HfPtZn2 in Cmcm, orthorhombic; r²SCAN; size of the Zn NMR quadrupolar coupling C_Q: 4.22 MHz; highest nuclear quadrupole resonance frequency of zinc: 1.22 MHz
Mg6PtRh2 in P42/mnm, tetragonal; r²SCAN; unscreened Drude plasma energy: 4.42 eV; unscreened plasma energy (minimum over polarisation directions): 4.24 eV; energy of the lowest plasmon mode: 9.45 eV; −Re(ε)/Im(ε) at a wavelength of 633 nm: 0.42; solar-weighted absorptance of an optically thick sample: 34 %; visible light transmittance of a 10 nm film: 33 %
O2SrZn in Pnma, orthorhombic; HSE06; calculated E_g: 3.90 eV; vs expt.: O2SrZn (Pnma): band gap = 3.95 eV (nanostructure, optical absorption edge)
majindeite (Mg2Mo3O8), nitrogen atom occupying an oxygen lattice site (N_O), Wyckoff site 2a, x = 0, y = 0, z = 0.05; r²SCAN with HSE06 band edges; acceptor ionization energy (0/1-): 1.50 eV; (0/1-) level's depth below the conduction band minimum: 1.49 eV
polar orthorhombic O2Zr, magnesium interstitial (Mg_i); HSE06 (remark: further charges may be stable); zero-phonon line for hole capture in charge state +1: 4.76 eV; Franck–Condon shift for hole capture at charge +1: 1.23 eV; ⟨ħω⟩ (h⁺ capture, initial q = +1): 59 meV; HR factor S, lower limit (h⁺ capture, charge state +1): 20.7; classical hole capture barrier from the configuration coordinate diagram (initial charge +1): 2.53 eV; luminescence peak if a centre of charge +1 captures a hole radiatively: 3.53 eV
CaScTh2 in P21/m, monoclinic; r²SCAN; theoretical density: 6.80 g cm⁻³; formation energy with respect to competing phases: 75 meV/atom; cohesive energy per atom: 4.42 eV/atom; density of states at the Fermi energy: 1.12 per eV per atom
AuPd2Ti in P4/mmm, tetragonal; r²SCAN; unscreened Drude plasma energy: 4.10 eV; unscreened plasma energy (minimum over polarisation directions): 4.02 eV; energy of the lowest plasmon mode: 9.76 eV; solar-weighted absorptance of an optically thick sample: 45 %; visible light transmittance of a 10 nm film: 17 %; hyperbolic window width: 0.00 eV
S4SeZn5 in I-4m2, tetragonal; HSE06; clamped-ion dielectric permittivity ε(∞): 5.31; RI: 2.30; birefringence: 0.001; normal-incidence reflectivity from ε_∞: 0.156; clamped-ion polarisability: 28.4 Å³ per formula unit